First-principles data

C₁₄H₁₁BrO₂S (#4) was studied in r2SCAN+rVV10, where its modulus of rigidity equals 5.5 GPa, its modulus of elasticity equals 14.7 GPa, its Poisson's ratio (μ) equals 0.32, its D_calc equals 1.78 g/cm³, its B equals 12.9 GPa and its universal anisotropy index A^U equals 2.2.
antimony telluride iodide (#12) was studied in r2SCAN+rVV10, where its modulus of rigidity equals 10.1 GPa, its modulus of elasticity equals 26.0 GPa, its Poisson's ratio (μ) equals 0.29, its D_calc equals 5.83 g/cm³, its B equals 19.6 GPa and its universal anisotropy index A^U equals 0.92. Experiment gives SbTeI (orthorhombic) a density of 5.96 g/cm³ (X-ray density).
Within DFT (r2SCAN), Ru₈Ga₄Sn₉ (#15) is found to have a modulus of rigidity of 74 GPa and a modulus of elasticity of 190 GPa.
chalcopyrite zinc germanium dinitride was studied in DFT (r2SCAN), where its modulus of rigidity equals 103 GPa, its modulus of elasticity equals 261 GPa, its Poisson's ratio (μ) equals 0.27, its D_calc equals 6.09 g/cm³, its B equals 187 GPa and its universal anisotropy index A^U equals 1.0.
Fe₂Cr₃O₁₂ (#14) was studied in r2SCAN+U+rVV10, where its modulus of rigidity equals 30 GPa and its modulus of elasticity equals 69 GPa.
Within DFT (r2SCAN), MoPt2GeSi2 (Pmc21) is found to have a modulus of rigidity of 96.0 GPa, a modulus of elasticity of 247 GPa, a Poisson's ratio (μ) of 0.29, a D_calc of 11.2 g/cm³, a B of 195 GPa and a universal anisotropy index A^U of 0.21.
Ra₂BaCoO₄(O₂) (#15) was studied in r2SCAN+U, where its modulus of rigidity equals 20 GPa and its modulus of elasticity equals 53 GPa.
Ba₂Sb (#139) was studied in r2SCAN+rVV10, where its modulus of rigidity equals 16.7 GPa, its modulus of elasticity equals 41.4 GPa, its Poisson's ratio (μ) equals 0.24, its D_calc equals 5.15 g/cm³, its B equals 25.8 GPa and its universal anisotropy index A^U equals 0.38. In the lab, it shows a density of 5.23 g/cm³ (La2Sb type, X-ray diffraction).
Within r2SCAN+rVV10, C₁₀H₈CdN₂O₂S₂ (#14) is found to have a modulus of rigidity of 9.1 GPa, a modulus of elasticity of 23.7 GPa, a Poisson's ratio (μ) of 0.30, a D_calc of 2.30 g/cm³, a B of 19.6 GPa and a universal anisotropy index A^U of 0.43.
Within DFT (r2SCAN), Sr₂Cu₅Al₅ (#38) is found to have a modulus of rigidity of 43.0 GPa, a modulus of elasticity of 108 GPa, a Poisson's ratio (μ) of 0.26, a D_calc of 4.76 g/cm³, a B of 74.8 GPa and a universal anisotropy index A^U of 0.39.
Zn₂SiF₈ (#12) was studied in DFT (r2SCAN), where its modulus of rigidity equals 31.0 GPa, its modulus of elasticity equals 83.0 GPa, its Poisson's ratio (μ) equals 0.34, its D_calc equals 4.35 g/cm³, its B equals 84.1 GPa and its universal anisotropy index A^U equals 2.6.
Ba4P2O (I4/mmm) was studied in r2SCAN+rVV10, where its modulus of rigidity equals 24 GPa and its modulus of elasticity equals 62 GPa.
Within r2SCAN+rVV10, scandium oxide bromide (#59) is found to have a modulus of rigidity of 25.7 GPa, a modulus of elasticity of 63.3 GPa, a Poisson's ratio (μ) of 0.23, a D_calc of 3.87 g/cm³, a B of 28.7 GPa and a universal anisotropy index A^U of 4.5.
Within DFT (r2SCAN), RuIr₄Ga₅ (#123) is found to have a modulus of rigidity of 93.6 GPa, a modulus of elasticity of 249 GPa, a Poisson's ratio (μ) of 0.33, a D_calc of 14.7 g/cm³, a B of 244 GPa and a universal anisotropy index A^U of 0.07.
Within DFT (r2SCAN), Ca2Rh3Bi (R-3m) is found to have a modulus of rigidity of 43.7 GPa, a modulus of elasticity of 116 GPa, a Poisson's ratio (μ) of 0.32, a D_calc of 8.36 g/cm³, a B of 109 GPa and a universal anisotropy index A^U of 0.71.
yttrium tetraboride (#127) was studied in DFT (r2SCAN), where its modulus of rigidity equals 149 GPa and its modulus of elasticity equals 352 GPa. As measured, YB4 (P4/mbm) has a Young's modulus of 350 GPa.
Within DFT (r2SCAN), ZrTa2C (Cmmm) is found to have a modulus of rigidity of 57 GPa and a modulus of elasticity of 156 GPa.
Within DFT (r2SCAN), Fe₅GaAl₄ (#47) is found to have a modulus of rigidity of 88 GPa and a modulus of elasticity of 217 GPa.
manganous sulfate (#62) was studied in r2SCAN+U, where its modulus of rigidity equals 35.0 GPa, its modulus of elasticity equals 90.0 GPa, its Poisson's ratio (μ) equals 0.28, its D_calc equals 3.36 g/cm³, its B equals 66.6 GPa and its universal anisotropy index A^U equals 0.26. When MnSO4 (α, Cmcm) is measured, the density is 3.46 g/cm³ (X-ray density, from lattice constants).
HfSiO4 (I41/amd) was studied in DFT (PBEsol), where its modulus of rigidity equals 108 GPa and its modulus of elasticity equals 280 GPa. Experiment gives it a Young's modulus of 297 GPa (powder, nanoindentation).
Y2CoPt3Ge4 (P-4m2) was studied in DFT (r2SCAN), where its modulus of rigidity equals 38.3 GPa, its modulus of elasticity equals 105 GPa, its Poisson's ratio (μ) equals 0.37, its D_calc equals 10.3 g/cm³, its B equals 138 GPa and its universal anisotropy index A^U equals 0.61.
ScMgSn2 (P4/mmm) was studied in DFT (r2SCAN), where its modulus of rigidity equals 15.2 GPa, its modulus of elasticity equals 42.4 GPa, its Poisson's ratio (μ) equals 0.39, its D_calc equals 5.61 g/cm³, its B equals 64.2 GPa and its universal anisotropy index A^U equals 3.7.
calcium selenate (#62) was studied in DFT (r2SCAN), where its modulus of rigidity equals 25 GPa and its modulus of elasticity equals 62 GPa.
boron monoselenide (#160) was studied in r2SCAN+rVV10, where its modulus of rigidity equals 39.4 GPa, its modulus of elasticity equals 94.4 GPa, its Poisson's ratio (μ) equals 0.20, its D_calc equals 4.58 g/cm³, its B equals 29.8 GPa and its universal anisotropy index A^U equals 13.